First-principles data

crystal; symmetry; case; lab value; functional; remark; result
rhombohedral B7N5P2; R3m, #160; silicon-for-phosphorus substitution (site 2 of 2), 25% Si; -; r²SCAN; doubtful: the k-mesh, or the interpolation on it, may be too coarse; "a 2.715 angstrom; c-axis lattice parameter 48.66 angstrom; average distance from the impurity site to the 4 nearest atoms 1.986 angstrom; per-atom volume change ΔV/V0 -0.372 %"
cubic Sc3Ag3Sb4; I-43d, #220; -; -; r²SCAN; -; "energy above hull (E_hull) 221 meV per atom; E_coh 3.54 eV per atom; crystallographic density Dx 6.96 g/cm^3; ΔHf (incl. SOC) -0.451 eV per atom"
TiGaAl; I41/amd; -; -; r²SCAN; -; mean atomic volume 15.6 Å³ per atom
tetragonal BaPt2S3; P4_12_12, #92; at 600 K; -; r²SCAN; -; "κL ∥ a (within one 100 nm grain) 0.84 W/m·K; κL ∥ b (within one 100 nm grain) 0.84 W/m·K; lattice thermal conductivity κL of an individual 100 nm crystallite along the c axis 0.67 W/m·K"
orthorhombic Ga4Al3P2As5; Imm2, #44; -; -; r²SCAN; -; formation energy from the elements -0.54 eV per atom
M-type lutetium orthotantalate; -; -; -; r²SCAN; -; formation energy from the elements -3.55 eV per atom
chalcopyrite cadmium silicon diarsenide; -; germanium-for-cadmium substitution, 1 in 10; undoped CdSiAs2 (I-42d): band gap = 1.6 eV; DD-r²SCANH; -; "calculated width of the largest electronic gap close to EF 0.790 eV; calculated occupied-unoccupied gap 0.790 eV"
Cs2LiInAs2; Ibam; -; -; r²SCAN+rVV10; -; "centroid of the occupied As 4s PDOS (E_VBM = 0) -9.66 eV; As 4p orbital occupancy per atom 4.3; centroid of the occupied As 4p PDOS (E_VBM = 0) -1.45 eV"
zinc gallium oxide spinel; -; at 1.5 GPa; ZnGa2O4 (Fd-3m) at ambient pressure: highest zone-centre phonon = 706 cm⁻¹ (powder, Raman); GGA-PBEsol; without LO-TO splitting; highest optical phonon frequency at Γ 690 1/cm
tetragonal Pt2CuAl; P4/mbm, #127; on the lattice of Pt2PdAl; -; GGA-PBEsol; -; near-Fermi-level density of states (DOS, window half-width ≈ 0.4 eV) 0.394 states/eV per atom
triclinic Al4Te3SeAt4; P1, #1; -; -; DD-PBE0; -; calculated bandgap energy 2.35 eV
GaAl4; R-3m; -; -; r²SCAN; -; "unscreened free-electron (Drude) plasma energy 11.54 eV; minimum Drude plasma frequency over polarization directions 11.42 eV; ħω of the lowest plasmon 15.31 eV; plasmonic quality factor −ε1/ε2 at 633 nm 2.0; total solar absorptance of an opaque surface 9 %; visible light transmission (VLT) through a 10 nm film 7 %"